Computed values

Experiment gives PdTe (P63/mmc) a volume of 21.17 Å³/atom (diffraction) and a density of 9.18 g/cm³ (kotulskite, nickeline type). r²SCAN predicts that NiAs-type palladium monotelluride has a zero point swelling of 0.34 % of volume, a volume at 300 K of 22.04 Å³/atom, a density at 300 K of 8.82 g/cm³, a static bulk modulus of 104 GPa, a bulk modulus at 0 K of 103 GPa and a bulk modulus at 300 K of 98 GPa.
In experiments on TiSi (Pnma), the density is 4.34 g/cm³ (orthorhombic, printed as specific gravity). r²SCAN predicts that FeB-type TiSi in Pnma has a zero point swelling of 0.60 % of volume, a volume at 300 K of 14.89 Å³/atom, a density at 300 K of 4.24 g/cm³, a static bulk modulus of 153 GPa, a bulk modulus at 0 K of 150 GPa and a bulk modulus at 300 K of 148 GPa.
r²SCAN gives tetragonal Cr2BaAs2 in No. 139 a zero point swelling of 0.48 % of volume, a volume at 300 K of 22.96 Å³/atom, a density at 300 K of 5.66 g/cm³, a static bulk modulus of 54 GPa, a bulk modulus at 0 K of 53 GPa and a bulk modulus at 300 K of 51 GPa.